In experiments on ZnSnAs2 (I-42d), the band gap is 0.7 eV (polycrystal, thermal gap from Arrhenius slope of high-temperature conductivity). AM05 predicts that rhombohedral zinc tin diarsenide (R3m) has a computed band gap of 0.00 eV.
r2SCAN predicts that trigonal Ba$_3$SrSb$_2$O$_9$ (P$\bar{3}$m1) has an electron effective mass in the ab plane of 0.28 m0 and a conduction-band effective mass along c of 0.51 m0.